Computed values

| Formula | Symmetry | Case | Functional | Remark | Computed band gap [eV] | lab value |
|---|---|---|---|---|---|---|
| CuPO3F·2H2O | P2_1/c, no. 14 | - | hybrid DFT (HSE06) | - | 4.4 | - |
| Ti4MnPd3 | P4/mmm | - | DFT (r2SCAN) | - | 0.0 | - |
| rubidium aluminum telluride RbAlTe2 | I4/mcm, no. 140 | - | evGW@r2SCAN | - | 3.4 | - |
| Fe-Ir compound FeIr3 | P4/mmm, no. 123 | (001) biaxial strain, ε∥ = +2.25%, ε⊥ = 0 | DFT (LDA) | - | 0.0 | - |
| hexagonal Al4SiC4 | - | -2% [0001] uniaxial strain | WC | - | 1.0 | unstrained Al4SiC4 (hexagonal wurtzite-type Al4SiC4, P63mc): band gap = 2.5 eV (phase modulated spectroscopic ellipsometry) |
| Nb4SSe6Te | Cm, no. 8 | - | vdW-DF-cx | - | 0.0 | - |
| potassium zirconium tin fluoride KZrSnF7 | Pmna, no. 53 | - | DFT (r2SCAN) | - | 4.3 | - |
| thallium mercury neptunium bromide TlHgNpBr6 | P312, no. 149 | - | hybrid DFT (HSE06) | - | 1.8 | - |
| C14H12F12I2N2 | P-1, no. 2 | at p = 4 GPa | HSE06+D3(BJ) | - | 5.1 | - |
| barium manganese selenide Ba2MnSe4 | Fmmm, no. 69 | -1% [100] uniaxial strain | PBEsol+DMFT | not the ground state | 0.0 | - |
| Sr(NH2)2 | I41/amd | - | hybrid DFT (HSE06) | - | 3.8 | - |
| lutetium indium selenide LuInSe2 | R-3m, no. 166 | - | DFT (r2SCAN) | - | 0.8 | - |
| strontium actinium copper fluoride SrAcCu2F8 | I-4, no. 82 | - | hybrid DFT (HSE06) | - | 0.0 | - |
| HfO2 | Pbcn | - | hybrid DFT (HSE06) | - | 5.9 | HfO2 (amorphous): band gap = 5.7 eV (electron energy loss spectroscopy) |
| Fe-Rh-In compound FeRh2In | P4/mmm, no. 123 | -1.5% [100] uniaxial strain | DFT (r2SCAN) | - | 0.0 | - |
| BaPb2Te3 | P-3m1 | on the lattice of BaSn2Te3 | rVV10+SOC | - | 0.4 | - |
| C17H14N2O2 | P-1 | - | hybrid DFT (HSE06) | - | 3.5 | - |
| La2CoVO6 | P21/c | - | hybrid DFT (HSE06) | - | 2.3 | - |
| Hf-Pd-Fe-Ga compound HfPdFeGa | F-43m, no. 216 | - | PBEsol+SOC | not the ground state | 0.0 | - |
| copper neptunium bromide CuNpBr6 | C2, no. 5 | - | hybrid DFT (HSE06) | - | 1.6 | - |
| elpasolite Rb2NaYF6 | - | - | hybrid DFT (HSE06) | - | 8.8 | - |
| Rb3AgPu2S6 | C2/m | - | r2SCAN+rVV10 | - | 0.5 | - |
| GaS | C2/m | - | HSE06+D3 | - | 2.9 | GaS (P63/mmc): band gap = 2.5 eV |
| Ca-Ir-Sn compound Ca3Ir4Sn4 | I-43m, no. 217 | - | DFT (r2SCAN) | - | 0.0 | - |